HSE06+SOC gives a Hg0.25Zn0.1875Mg0.5625Se/Mg0.8125Hg0.1875Se heterostructure, (001) orientation, at the in-plane lattice constant of CdS a CBO (Mg0.8125Hg0.1875Se relative to Hg0.25Zn0.1875Mg0.5625Se) of 0.217 eV, a VBO (Hg0.25Zn0.1875Mg0.5625Se relative to Mg0.8125Hg0.1875Se) of 0.230 eV, a calculated band gap of Hg0.25Zn0.1875Mg0.5625Se of 2.003 eV and a calculated band gap of Mg0.8125Hg0.1875Se of 2.450 eV.

In experiments on Sb2Se3 (Pnma), the highest zone-centre phonon is 213 cm⁻¹ (at 300 K, by Raman spectroscopy, on a single crystal). r2SCAN+rVV10 gives Sb2Se3 (antimony(III) selenide) (P21/m) (remark: has imaginary modes; without LO-TO splitting) a maximum zone-center phonon frequency (no LO-TO splitting) of 218 cm⁻¹.

r2SCAN+rVV10 predicts that TlSrTaS4 (P21/m) (remark: elastically unstable) has a second-order elastic constant C46 of -2.9 GPa.

r2SCAN+SOC predicts that Cu3TaTe3Se (R3m) (remark: The undoped crystal's own electrons and holes change the coefficient by 10 μV/K or more up to 10¹⁸ per cm³ at 900 K, and the second set's often at heavier doping and lower temperature too. Those values hang on the gap, and on giving electrons and holes the same relaxation time. r2SCAN usually makes a gap too narrow. HSE06 gives these bands a gap of 1.60 eV) has a relaxation-time-normalized electrical conductivity of the undoped crystal parallel to the a axis at 600 K of 8.7e-05 ×10¹⁸ per Ω m s, a relaxation-time-normalized electrical conductivity of the undoped crystal parallel to the a axis at 900 K of 0.0065 ×10¹⁸ per Ω m s, an intrinsic c-axis conductivity normalised by the relaxation time τ at 600 K of 6.8e-05 ×10¹⁸ per Ω m s and an intrinsic c-axis conductivity normalised by the relaxation time τ at 900 K of 0.0056 ×10¹⁸ per Ω m s.

r2SCAN meta-GGA predicts that scheelite-type zirconium orthosilicate (under 5 GPa pressure) has a calculated smallest direct gap of 4.899 eV.

HSE06 hybrid DFT gives MgIrO4 (P21/c) a size of the largest magnetic moment inside any iridium atomic sphere of 0.99 μ_B and a size of the largest magnetic moment inside any oxygen atomic sphere of 0.38 μ_B.

r2SCAN meta-GGA gives YFe4Si (Cmmm) a ⟨q_Bader⟩(Y) of 1.67 e, a ⟨q_Bader⟩(Fe) of -0.23 e and a ⟨q_Bader⟩(Si) of -0.75 e.

r2SCAN+rVV10 gives C7H10O5 (P1) a density-of-states mass of conduction electrons of 13 mₑ, a N_C (300 K) of 1.2e+21 per cm³, an energy separation to the next conduction band of 0.43 eV, a m_h* of 20 mₑ, a hole density-of-states effective mass of 18 mₑ and an effective valence band density of states (300 K) of 1.9e+21 per cm³.

r2SCAN meta-GGA gives Ag4PbP10 (R3m) a d_NN(P–P) of 2.18 Å, a minimum Ag–P interatomic distance of 2.44 Å and a minimum Pb–P interatomic distance of 2.87 Å.

r2SCAN meta-GGA predicts that Ta2Pd9Al (P4/mmm) has a ⟨V_Bader⟩(Ta) of 12.9 Å3, a ⟨V_Bader⟩(Pd) of 16.2 Å3 and a ⟨V_Bader⟩(Al) of 8.4 Å3.

r2SCAN meta-GGA gives Pb3SnS4 (Pm-3m) a G_Hill of 32.48 GPa, an isotropic Young's modulus in the Voigt–Reuss–Hill (VRH) scheme of 82.19 GPa, an elastic stiffness c11 of 140.8 GPa, an elastic stiffness c12 of 17.10 GPa, an elastic stiffness c44 of 20.46 GPa and a ν (Hill average) of 0.265.

r2SCAN meta-GGA gives Pt5AlP (P4/mmm) a density of states at the Fermi level of 0.12 per eV per atom.

PET-OMat-S+D3(BJ) (machine-learned potential) predicts that HfSn4S6Se4 (P3m1) (biaxially strained by -1.5% in the (0001) plane) has an atomic volume of 23 Å^3/atom.

In the lab, BaFeF4 (Cmc21) shows a density of 4.74 g/cm³. HSE06 hybrid DFT gives BaFeF4 (Cmc21) a calculated minimum direct energy gap of 3.92 eV, a ρ of 4.79 g/cm3 and an energy above the convex hull of competing phases of 1 meV per atom.

SevenNet-l3i5 (machine-learned potential) predicts that Hf2N2O (C2/m) has a formation energy of -2.2 eV per atom.

DFT (PBEsol) predicts that AcHgO6I (P312) has a m_h* (harmonic average over directions) of 4.303 mₑ, a G_Hill of 32.06 GPa, an isotropic Young's modulus in the Voigt–Reuss–Hill (VRH) scheme of 87.65 GPa, an elastic stiffness c11 of 177.8 GPa and an elastic stiffness c12 of 124.0 GPa.

r2SCAN meta-GGA gives PbCdF6 (R-3) a shear modulus μ of 13.8 GPa, a tensile modulus of 33.1 GPa, a negative ratio of transverse to axial strain of 0.20, a ρ of 5.76 g/cm3, a bulk modulus under hydrostatic loading of 15.1 GPa and a universal anisotropy index A^U of 5.4.

r2SCAN+rVV10 predicts that Ba3AlAs3 (Cmce) has a dE_g/dP of -38.9 meV/GPa, a calculated volume deformation potential of the band gap a_V of 1.61 eV, a calculated direct band gap deformation potential ∂E_g,dir/∂ln V of 0.92 eV and a bulk modulus under hydrostatic loading of 41.5 GPa.

r2SCAN+U gives BaV4O9 (P2/c) (300 K) a κ_L along a in a single 100 nm grain of 1.7 W/m-K, a b-axis lattice thermal conductivity of a single 100 nm grain of 3.6 W/m-K and a lattice thermal conductivity along the c axis within a single 100 nm grain of 3.2 W/m-K.

r2SCAN+rVV10 predicts that AgC2N2H4S (P-1) has an energy separation between the two highest valence bands of 0.20 eV.

r2SCAN+rVV10 shifted to the HSE06 gap gives NaBr7 (P-1) a calculated absorption edge offset above E_g of 0.43 eV, an E_onset (direct absorption, α = 10/μm) of 3.03 eV, a direct contribution to the absorption coefficient at 589 nm of 0.00 per μm and an ideal solar conversion efficiency of a 0.5 micron thick PV cell without phonon-assisted absorption of 5.4 %.

r2SCAN+rVV10 predicts that Rb2AgCrS4 (Fddd) has a formation energy of -0.9 eV per atom.

r2SCAN meta-GGA gives Mg11Cd6InSe6S12 (P1) a ρ of 3.54 g/cm3, an energy above the convex hull of competing phases of 65 meV per atom and an energy of cohesion of 3.43 eV per atom.

r2SCAN meta-GGA predicts that Ga3Al4 (Immm) has a formation energy of 0.1 eV per atom.

dielectric-dependent PBE0 gives a-Be0.8Al0.2O1.1 deposited on Si (remark: a learned potential made the glass; this method failed its lab check) a calculated insulator bandgap E_g of 8.001 eV.

Stillinger-Weber (force field) gives Cd4ZnSTe4 (R3m) (-1% biaxial strain in the (11-20) plane) an atomic volume of 30 Å^3/atom.

BEEF-vdW predicts that HfZrRh2As2 (P-4m2) has an elastic stiffness c13 of 117.9 GPa, an elastic stiffness c33 of 196.0 GPa, an elastic stiffness c44 of 65.32 GPa, a ν (Hill average) of 0.335, a v_L (polycrystal) of 4.859 km s⁻¹ and a shear sound speed (polycrystalline) of 2.418 km s⁻¹.

r2SCAN meta-GGA gives the (201) facet of Fe3B2 (P4/mbm) (top layer B, then Fe) a surface formation energy of 2.5 J/m².

r2SCAN+rVV10 gives a-Te0.44S0.37Ge0.19 (remark: a learned potential made the glass; the alloy has partly unmixed; its conductivities tend to be high) a Cahill-Pohl minimum thermal conductivity at 300 K of 0.27 W/m-K, a high-T Cahill-Watson-Pohl minimum thermal conductivity of 0.27 W/m-K, a longitudinal elastic wave speed of 2.32 km s⁻¹ and a v_T of 1.27 km s⁻¹.

r2SCAN meta-GGA gives BaSr2MgSi2O8 (P-3m1) an atomic volume of 13 Å^3/atom.

r2SCAN+SOC predicts that holes in K2(HCO3)F·H2O (P21/m) (remark: The holes are so heavy that they may hop rather than move in bands, which the calculation assumes) has a highest power factor normalised by the relaxation time at 300 K of 9.0 ×10¹⁰ W/(m K² s), a highest power factor normalised by the relaxation time at 600 K of 6.7 ×10¹⁰ W/(m K² s) and a highest power factor normalised by the relaxation time at 900 K of 4.9 ×10¹⁰ W/(m K² s).

In experiments on unstrained LiNbO3 (R3c), the electronic permittivity is 4.5 (single crystal, at 1060 nm, square of refractive index at 1.06 um), the refractive index is 2.21 (at 1550 nm) and the size of the birefringence is 0.0919 (single crystal, at 600 nm). r2SCAN meta-GGA predicts that rhombohedral LN (R3c) (biaxially strained by -2% in the (0001) plane) has a lowest zone-center optical phonon frequency (negative if imaginary) of 164.8 cm⁻¹, an orientationally averaged electronic relative permittivity ε_r,∞ of 4.936, a mean long-wavelength refractive index of 2.222 and a refractive index difference n_e − n_o of -0.031.